Within MACE-MPA-0 (machine-learned potential), B6N5P (space group Cm) is found to have a G$_{VRH}$ of 185.2 GPa, a Hill-averaged Young's modulus of 460.0 GPa, a polycrystalline Poisson's ratio ν (Hill average) of 0.242, an estimated Vickers hardness (empirical correlation) of 27.97 GPa, a polycrystalline longitudinal sound velocity of 12.82 km s⁻¹ and an aggregate shear-wave velocity V$_S$ of 7.485 km s⁻¹.
Ca3PCl3 (space group Pm-3m) was studied in LDA, where its G$_{VRH}$ equals 31.54 GPa, its Hill-averaged Young's modulus equals 78.11 GPa, its elastic tensor component C$_{11}$ equals 121.0 GPa, its elastic tensor component C$_{12}$ equals 14.16 GPa and its elastic tensor component C$_{44}$ equals 21.85 GPa.
Sr$_3$Ni$_6$Zn$_2$Ge (space group P$\bar{3}$m1) was studied in r²SCAN, where its formation energy per atom equals -0.25 eV atom⁻¹.
Within HSE, Sn$_2$OBr$_2$ (space group C2/m) is found to have a calculated minimum vertical gap between the valence and conduction bands of 3.11 eV.
CsK2AsO4 (space group I-42m) was studied in HSE, where its formation energy per atom equals -1.72 eV atom⁻¹.
Within r²SCAN, PdInSn (space group Pnma) is found to have a ρ of 8.50 g cm⁻³, an energy relative to competing phases of -14 meV/atom, a cohesive energy (E$_{coh}$) of 3.69 eV atom⁻¹ and a total density of states (TDOS) at E$_F$ of 0.34 per eV per atom.
In the lab, Zr0.5Ti0.5Se2 (P2/m) shows a volume of 23.13 Å³/atom (diffraction). Within PBE+D3(BJ), ordered Zr$_{0.5}$Ti$_{0.5}$Se$_2$ (space group P2/m) is found to have a mean atomic volume of 22.4 Å³ per atom.
Within r²SCAN+rVV10, Ge$_3$As$_2$Te$_6$ (space group R$\bar{3}$m) is found to have a net spin moment of 0.00 μB/atom.
Within r²SCAN+rVV10, KZnAuS2 (space group Cmme) is found to have a formation energy per atom of -0.86 eV atom⁻¹.
PdNiSi$_4$ (space group P4/mmm) was studied in MACE-MPA-0 (machine-learned potential), where its elastic tensor component C$_{44}$ equals 15.06 GPa, its polycrystalline Poisson's ratio ν (Hill average) equals 0.424, its polycrystalline longitudinal sound velocity equals 5.734 km s⁻¹, its aggregate shear-wave velocity V$_S$ equals 2.088 km s⁻¹ and its θ$_D$^el equals 286.4 K.
Within r²SCAN+rVV10, HgSiSe$_3$ (space group C222$_1$) is found to have a ρ of 5.76 g cm⁻³, an energy relative to competing phases of 21 meV/atom and a cohesive energy (E$_{coh}$) of 3.12 eV atom⁻¹.
Within r²SCAN, a 4H-SiC crystal grown in hydrogen (10^−1 bar, 1800 °C, anion share 1) with Al incorporated at 10^19.4 cm⁻³ and then heat-treated at 1200 °C (remark: hydrogen from H2 or its compound with the anion, whichever gives it the lower chemical potential) is found to have a log₁₀ of the valence-band hole concentration in cm⁻³ of 18.64, an acceptor transition level relative to the VBM of 0.160 eV, a log₁₀(compensating charge density/cm⁻³) of 13.38 and a supersaturation of the dopant of -0.735 eV.
As measured, UB2O6 (C2/c) has a density of 5.1 g/cm³ (calculated from X-ray cell, X-ray diffraction). UB$_2$O$_6$ (space group C2) was studied in r²SCAN+rVV10, where its ρ equals 5.25 g cm⁻³, its energy relative to competing phases equals -12 meV/atom and its cohesive energy (E$_{coh}$) equals 6.85 eV atom⁻¹.
MnSiO$_3$ (space group C2/c) was studied in r²SCAN+U, where its net spin moment equals 0.00 μB/atom.
Within GGA-PBEsol, Cu$_2$BC$_2$ (space group I4/mmm) is found to have a formation energy per atom of 0.98 eV atom⁻¹.
Pt5AlP (space group P4/mmm) (on the lattice of Pt5InP) was studied in LDA, where its D(E) averaged from about 0.2 eV below to about 0.2 eV above E$_F$ equals 0.165 states/eV per atom.